First-principles data

At the r2SCAN with HSE06 band edges level, TiPdGe in contact with 4H-SiC(0001̄) (remark: this method failed its lab check) shows an n-type Schottky barrier height of 0.58 eV and a p-type Schottky barrier height of 2.55 eV.
According to DFT (r2SCAN), SrGa₂Ge₂ (Pnma) has an interband contribution to ε_2 at 0.5 eV of 14, an interband contribution to ε_2 at 0.75 eV of 7.8, an interband contribution to ε_2 at 1 eV of 9.4, an interband contribution to ε_2 at 1.25 eV of 11, an interband contribution to ε_2 at 1.5 eV of 14 and an interband contribution to ε_2 at 2 eV of 25.
According to rev-vdW-DF2, LuIr₂ (Fd3̄m) has a volume per atom of 17.4 Å³/atom. In the lab, it shows a volume of 17.30 Å³/atom (diffraction).
At the DFT (r2SCAN) level, Ti₆GaSi (P6̄m2) shows an electronic density of states near the Fermi level (within about 0.2 eV) of 0.630 states/eV per atom.
According to G₀W₀@r2SCAN (with r2SCAN's spin-orbit coupling added), CaRh2O4 (Pnma) has a calculated E_g^dir (G0W0+SOC) of 2.31 eV and a calculated minimum direct gap minus fundamental gap from G0W0 with spin-orbit coupling of 0.02 eV.
At the DFT (r2SCAN) level, Fe₃Ni (Pm3̄n) shows a volume per atom of 11.7 Å³/atom.
At the MS-PBEl level, SrCu2GeSb2 (P-3m1) shows an E_f of -0.25 eV/atom.
At the phonons alone in r2SCAN, at 300 K level, ordered Hf₀.₅Zr₀.₅N (P4/mmm) shows an electron λ_mfp (300 K, r2SCAN) of 4.6 nm.
At the DFT (PBEsol) level, B2 rhodium aluminide (Pm3̄m) shows a volume per atom of 13.1 Å³/atom.
According to DFT (r2SCAN), Nb₂PdAl (P4/mmm) has a shortest Nb–Nb bond length of 2.69 Å and a NN Pd–Al separation of 2.69 Å.
According to DFT (r2SCAN), Sc₄PdZn₂Ga (R3̄m) has an optical reflectivity R at 450 nm of 43 %, an optical reflectivity R at 550 nm of 44 %, an optical reflectivity R at 633 nm of 48 % and an optical reflectivity R at 650 nm of 47 %.
At the DFT (r2SCAN) level, LiBi₃O₄At₂ (Amm2) shows a zz component of the Li electric-field-gradient tensor in its principal axis system of 0.28 ×10²¹ V/m², a Li quadrupolar asymmetry parameter η_Q of 0.02, a magnitude of the Li quadrupole coupling constant of 0.269 MHz, a highest ν_NQR(Li) of 0.135 MHz, a zz component of the O electric-field-gradient tensor in its principal axis system of -5.62 ×10²¹ V/m² and an O quadrupolar asymmetry parameter η_Q of 0.28.
According to DFT (r2SCAN), PbYbF₅ (C2/c) has a n(Yb 4f) per atom summed over filled states of 13, a centre of gravity of the occupied Yb 4f states with respect to the top of the valence band of -1.09 eV, a n(F 2p) per atom summed over filled states of 5.6 and a centre of gravity of the occupied F 2p states with respect to the top of the valence band of -2.95 eV.
According to DFT (r2SCAN), La2RuAl3 (R-3m) has a volume per atom of 20.9 Å³/atom.
According to r2SCAN+rVV10, P-62m TaN(11-20) on R-3m Sb2Te3(0001) has a shortest distance across the interface of 3.07 Å.
According to hybrid DFT (HSE06), AgBS₂ (C2/c) has a calculated minimum direct energy gap of 2.77 eV and a calculated E_g (with SOC) of 2.39 eV.